First-principles data

Q: What does r2SCAN+U give for the sodium manganese oxide NaMn$_{2}$O$_{4}$ in P2/m?
A: The density is 3.82 g/cm³.

Q: What does r2SCAN give for the iron silicide Fe$_{3}$Si in Pm$\bar{3}$m?
A: The density is 6.98 g/cm³, the cohesive energy is 4.87 eV/atom and the states at Fermi level is 0.48 per eV per atom.
As measured, Fe3Si (D0_3, Fm-3m) has a density of 7.182 g/cm³ (X-ray).

Task: estimate the r2SCAN result for the Ba-Mn-Sn-Bi compound BaMn$_{2}$SnBi in P4/nmm.
Answer: density 6.73 g/cm³, cohesive energy 3.26 eV/atom and states at Fermi level 0.20 per eV per atom

Task: estimate the r2SCAN result for TcRu2 in P63/mmc.
Answer: net moment 0.00 μB/atom

Q: What does HSE06 give for CdO in P42/mnm?
A: The theoretical band gap is 1.10 eV.
Experiment gives CdO (phase not stated) an optical gap of 2.1 eV (table mostly from optical gaps).

Task: estimate the mBJ result for the aluminum hydride AlH$_{3}$ in R$\bar{3}$c (at 6 GPa).
Answer: theoretical smallest direct gap 4.815 eV
In the lab, AlH3 (R-3c) at ambient pressure shows an optical gap of 3.72 eV (powder, UV-vis diffuse reflectance absorption edge).

Q: What does PET-OMat-S+D3(BJ) (machine-learned potential) give for ScCuS2 in P3m1 (+1.6% uniaxial strain along [0001])?
A: The mean lattice thermal conductivity at 300 K is 4.615 W/(m K), the lattice thermal conductivity across the c axis at 300 K is 5.063 W/(m K), the lattice thermal conductivity along the c axis at 300 K is 3.720 W/(m K) and the mean lattice thermal conductivity at 300 K with a single isotope of each element is 4.636 W/(m K).

Q: What does r2SCAN give for the cesium magnesium bromide Cs$_{4}$MgBr$_{6}$ in R$\bar{3}$c?
A: The net moment is 0.00 μB/atom.

Q: What does r2SCAN give for Li$_{3}$B$_{5}$O$_{9}$ in C2?
A: The net moment is 0.00 μB/atom.

Q: What does r2SCAN+rVV10 give for the (100) surface plane of antiperovskite Ni$_{3}$InN (no spin)?
A: The surface energy is 1.58 J/m2.

Q: What does r2SCAN give for GdThCN in P4/mmm?
A: The energy of formation is -1.06 eV/atom.

Q: What does PBEsol give for the (110) surface of B2 MgLi in Pm-3m (9.7 Å film)?
A: The work function is 3.57 eV.

Task: estimate the spin-polarised G0W0@HSE06 result for FeSnO2F2 in Pmn21 (start: HSE06).
Answer: margin from the conduction edge up to the lowest empty d level by G0W0 from HSE06 3.21 eV

Task: estimate the r2SCAN, with polar phonons by Feynman's polaron result for the barium calcium phosphide Ba$_{2}$CaP$_{2}$ in Ibam.
Answer: mass of the electrons' large polaron 0.473 mₑ and mass of the holes' large polaron 0.575 mₑ

Task: estimate the rev-vdW-DF2 result for the tungsten selenide WSe$_{2}$ in R3m (on the lattice of WS2).
Answer: mean distance to the nearest neighbour 2.508 Å and mean distance from the Se site to its 3 nearest neighbours 2.509 Å

Task: estimate the r2SCAN, from the Fermi surface result for Mn3RuN in Pm-3m.
Answer: mean plasma frequency 2.85 eV

Q: What does r2SCAN give for the lanthanum yttrium oxide LaYO$_{3}$ in P3m1?
A: The density is 6.10 g/cm³, the energy above competing phases is 58 meV/atom and the cohesive energy is 7.03 eV/atom.

Q: What does r2SCANh give for Hf3TiO8 in P-43m?
A: The energy of formation is -3.68 eV/atom.

Task: estimate the r2SCAN result for zirconium cobalt copper boride (ZrCo₂CuB₂) in Cmmm, orthorhombic.
Answer: net moment 0.18 μB/atom

Q: What does r2SCAN+rVV10 give for SrSe$_{2}$O$_{5}$ in P$\bar{1}$?
A: The energy of formation is -1.63 eV/atom.

Task: estimate the PBEsol result for CuAu-ordered Ga$_{2}$PAs (+2.25% biaxial strain in the (001) plane).
Answer: bulk modulus 69 GPa

Q: What does PBEsol give for D022 TiAl3 in I4/mmm (at 3 GPa)?
A: The elastic Debye temperature is 700.8 K.
As measured, TiAl3 (I4/mmm) at ambient pressure has a Debye temperature of 681 K (single crystal, 295 K, from elastic constants, ultrasonic velocities).

Q: What does r2SCAN give for the Nb-V-Ga compound Nb$_{2}$V$_{3}$Ga in P6$_{3}$/mmc?
A: The volume is 15.0 Å³/atom.

Task: estimate the r2SCAN result for Re2Be3B in P63/mmc.
Answer: energy of formation -0.23 eV/atom